Simulation summary

Task: estimate the PBEsol+DMFT result for Ta2VSnSe8 (space group P3m1) (-1% uniaxial strain along [11-20]).
Answer: Sommerfeld coefficient 25.07 mJ/(mol K²)

Q: What does PBEsol+DMFT give for NbMo4Co (space group F-43m, no. 216) (remark: not the ground state)?
A: The Sommerfeld coefficient is 23.826 mJ/(mol K²).

Q: What does DFT (r2SCAN) give for La3Mg7In2 (space group R-3m, no. 166)?
A: The E_above_hull is 100 meV/atom, the atomisation energy per atom is 2.61 eV per atom, the Fermi-level density of states is 0.83 per eV per atom, the unrenormalised electronic heat capacity coefficient is 23.5 mJ/(mol K²) and the volumetric mass density is 4.16 g/cm^3.

Q: What does PBEsol+DMFT give for the (110) face of Hf5Co4Zn (space group P4/mmm, no. 123) (d_slab = 6.7 Å)?
A: The Sommerfeld coefficient is 21.30 mJ/(mol K²).

Task: estimate the DFT (r2SCAN) result for Ca2Pd4GaAl3 (space group P-4m2, no. 115).
Answer: E_above_hull 50 meV/atom, atomisation energy per atom 4.21 eV per atom, Fermi-level density of states 0.43 per eV per atom, unrenormalised electronic heat capacity coefficient 10.2 mJ/(mol K²) and volumetric mass density 5.77 g/cm^3

Task: estimate the r2SCAN+rVV10 result for ScGaI (space group P-3m1, no. 164).
Answer: E_above_hull 0.0 meV/atom, atomisation energy per atom 3.93 eV per atom, Fermi-level density of states 0.22 per eV per atom, unrenormalised electronic heat capacity coefficient 1.59 mJ/(mol K²), volumetric mass density 5.19 g/cm^3 and formation energy per atom including spin-orbit coupling -1.024 eV per atom

Q: What does DFT (r2SCAN) give for Ca2Pd2Au (space group C2/c)?
A: The E_above_hull is 12 meV/atom, the atomisation energy per atom is 3.92 eV per atom, the Fermi-level density of states is 0.26 per eV per atom, the unrenormalised electronic heat capacity coefficient is 3.10 mJ/(mol K²), the volumetric mass density is 7.65 g/cm^3 and the formation energy per atom including spin-orbit coupling is -0.758 eV per atom.

Task: estimate the DFT (r2SCAN) result for SrMgAu10 (space group Pmmm, no. 47).
Answer: E_above_hull 74 meV/atom, atomisation energy per atom 3.45 eV per atom, Fermi-level density of states 0.27 per eV per atom, unrenormalised electronic heat capacity coefficient 7.7 mJ/(mol K²), volumetric mass density 13.93 g/cm^3 and formation energy per atom including spin-orbit coupling -0.316 eV per atom

Task: estimate the r2SCAN+rVV10 result for Tl3Ce3ScS8 (space group R-3m).
Answer: E_above_hull 51 meV/atom, atomisation energy per atom 4.96 eV per atom, Fermi-level density of states 0.99 per eV per atom, unrenormalised electronic heat capacity coefficient 35.0 mJ/(mol K²), volumetric mass density 5.26 g/cm^3 and formation energy per atom including spin-orbit coupling -1.672 eV per atom

Task: estimate the DFT (PBEsol) result for LiMgPtSn (space group F-43m).
Answer: lowest zone-center optical phonon frequency (negative if imaginary) 120.5 1/cm, average linear thermal expansion coefficient at room temperature 15.45 ×10⁻⁶ K⁻¹, average Grüneisen parameter at room temperature 1.955, heat capacity Cp at room temperature 94.60 J/(mol K) and entropy (298.15 K) 131.64 J/(mol K)

Task: estimate the DFT (r2SCAN) result for Zr2CrPd9 (space group P4/mmm, no. 123).
Answer: E_above_hull 0.0 meV/atom, atomisation energy per atom 4.94 eV per atom, Fermi-level density of states 0.38 per eV per atom, unrenormalised electronic heat capacity coefficient 10.7 mJ/(mol K²) and volumetric mass density 10.54 g/cm^3

Q: What does PBEsol+DMFT give for Ru2CoAl3 (space group P4/mmm, no. 123)?
A: The Sommerfeld coefficient is 11.550 mJ/(mol K²).

Q: What does PBEsol+DMFT give for 1T-niobium(IV) selenide (NbSe2) (space group P-3m1, no. 164)?
A: The Sommerfeld coefficient is 4.773 mJ/(mol K²).
In experiments on NbSe2 (P63/mmc), the Sommerfeld coefficient is 19.08 mJ/(mol K²) (from 0.6 to 10 K, by relaxation calorimetry, on a single crystal).

Task: estimate the DFT (r2SCAN) result for Pt3CuAu2 (space group P-3m1, no. 164).
Answer: E_above_hull 48 meV/atom, atomisation energy per atom 4.68 eV per atom, Fermi-level density of states 0.46 per eV per atom, unrenormalised electronic heat capacity coefficient 6.54 mJ/(mol K²), volumetric mass density 18.7 g/cm^3 and formation energy per atom including spin-orbit coupling -0.046 eV per atom

Q: What does r2SCAN+U give for CuZnCoF6 (space group C2/c)?
A: The CV at 50 K is 32.4 J/(mol K), the CV at 100 K is 92.7 J/(mol K), the CV at 200 K is 164.7 J/(mol K), the CV at 298 K is 192.6 J/(mol K), the CV at 600 K is 216.0 J/(mol K) and the CV at 1000 K is 221.4 J/(mol K).

Q: What does r2SCAN+rVV10 give for C26H20CoN10S2 (space group C2/m, no. 12)?
A: The CV at 50 K is 124 J/(mol K), the CV at 100 K is 242 J/(mol K), the CV at 200 K is 407 J/(mol K), the CV at 298 K is 566 J/(mol K), the CV at 600 K is 938 J/(mol K) and the CV at 1000 K is 1174 J/(mol K).

Task: estimate the DFT (r2SCAN) result for BaCuTe2O7 (space group Ama2, no. 40).
Answer: vibrational entropy at 50 K 20 J/(mol K), vibrational entropy at 100 K 66 J/(mol K), vibrational entropy at 200 K 158 J/(mol K), vibrational entropy at 298 K 235 J/(mol K), vibrational entropy at 600 K 402 J/(mol K) and vibrational entropy at 1000 K 535 J/(mol K)

Task: estimate the r2SCAN+rVV10 result for MgHgSe2 (space group P3m1).
Answer: vibrational entropy at 50 K 38.4 J/(mol K), vibrational entropy at 100 K 76.0 J/(mol K), vibrational entropy at 200 K 131.6 J/(mol K), vibrational entropy at 298 K 168.0 J/(mol K), vibrational entropy at 600 K 236.0 J/(mol K) and vibrational entropy at 1000 K 286.4 J/(mol K)

Q: What does DFT (r2SCAN) give for Ba6AgAu2 (space group Pnnm, no. 58)?
A: The E_above_hull is 19 meV/atom, the atomisation energy per atom is 2.86 eV per atom, the Fermi-level density of states is 0.67 per eV per atom, the unrenormalised electronic heat capacity coefficient is 14.31 mJ/(mol K²), the volumetric mass density is 4.89 g/cm^3 and the formation energy per atom including spin-orbit coupling is -0.419 eV per atom.

Q: What does r2SCAN, harmonic give for ZrTaP (space group Pnma, no. 62)?
A: The ratio of upper to lower edge energy of the lowest-energy phonon gap with the r2SCAN meta-GGA (taken as 1 if gapless) is 1.36, the vibrational zero-point energy at the r²SCAN level is 40.6 meV/atom and the harmonic vibrational entropy at 298 K from r2SCAN is 81.6 J/(mol K).

Task: estimate the r2SCAN+rVV10 result for In4SnTe3 (space group I4/mcm).
Answer: E_above_hull 112 meV/atom, atomisation energy per atom 2.91 eV per atom, Fermi-level density of states 0.07 per eV per atom, unrenormalised electronic heat capacity coefficient 1.28 mJ/(mol K²), volumetric mass density 6.68 g/cm^3 and formation energy per atom including spin-orbit coupling -0.210 eV per atom

Task: estimate the DFT (r2SCAN) result for Sr2Cu3AuAl4 (space group P-4m2).
Answer: E_above_hull 108 meV/atom, atomisation energy per atom 3.64 eV per atom, Fermi-level density of states 0.45 per eV per atom, unrenormalised electronic heat capacity coefficient 10.7 mJ/(mol K²), volumetric mass density 5.65 g/cm^3 and formation energy per atom including spin-orbit coupling -0.342 eV per atom

Task: estimate the PBEsol+DMFT result for TiPt2Se6 (space group P-3m1) (at 6 GPa).
Answer: Sommerfeld coefficient 7.065 mJ/(mol K²)

Q: What does PBEsol+DMFT give for Ru2Pt2CuAgAl12 (space group I4mm, no. 107)?
A: The Sommerfeld coefficient is 12.83 mJ/(mol K²).